DFT results

Task: estimate the HSE06 result for As on B's site next to As on B's site in cubic BAs [F-43m].
Answer: complex binding energy for p-type limit, EF = Ev (positive = bound) -1.60 eV, complex binding energy for EF = Ev + Eg/2 (positive = bound) -0.11 eV, complex binding energy for n-type limit, EF = Ec (positive = bound) 0.57 eV and complex binding energy for neutral defects (positive = bound) 0.57 eV

Task: estimate the r²SCAN+rVV10 result for TaB2(0001) grown on GaSe(0001) (P6_3/mmc), coincidence cell 2 (remark: this method failed a lab check: work of separation).
Answer: work of separation 1.54 J/m^2

Task: estimate the HSE06 result for sodium replacing lead (site 3 of 5) in Pb5S2SnTe4 [Pm] (1 in 10) (remark: doubtful: it includes the strain energy of another functional's geometry).
Answer: substitution energy E_sub -0.49 eV

Task: estimate the r2SCAN result for O12Pu3SrTl2 [C2/m].
Answer: mean atomic volume 16.8 A^3/atom

Q: What does HSE06 give for GaHfIrMg [F-43m]?
A: The computed energy band gap is 0.00 eV.

Task: estimate the HSE06 + SOC result for negative charge carriers (e⁻) in As2Se2Te [R3m].
Answer: highest power factor normalised by the relaxation time at room temperature 21 ×10¹⁰ W/(m K² s), highest power factor normalised by the relaxation time at 600 K 62 ×10¹⁰ W/(m K² s) and highest power factor normalised by the relaxation time at 900 K 110 ×10¹⁰ W/(m K² s)

Q: What does r²SCAN+rVV10 give for TaP(001) grown on TiSi2(111) (Fddd)?
A: The closest atomic contact across the interface is 2.46 Å and the contact potential difference (CPD) is -0.0935 eV.

Task: estimate the r2SCAN result for a (101) slab of O48Pb16RuTi3Zr12 [P1] (remark: perhaps lowered by a distortion).
Answer: γ_surf 0.90 J/m^2

Q: What does PET-MAD-S 1.6+D3(BJ) (machine-learned potential) give for C8H10N2 [P21/c]?
A: The mean atomic volume is 8.8 A^3/atom.
When C8H10N2 (P21/c) is measured, the volume is 9.35 Å³/atom (295 K, diffraction).

Q: What does r2SCAN give for delafossite silver indium oxide [R-3m]?
A: The O 2p electron count per atom (filled states) is 5.0 and the occupied O 2p band center relative to the valence band maximum is -3.14 eV.

Task: estimate the r2SCAN result for Y3CuAl5 [P-62m].
Answer: mean atomic volume 20.3 A^3/atom

Q: What does r2SCAN give for La3Pt2Si3 [Cmcm]?
A: The K0 is 89 GPa.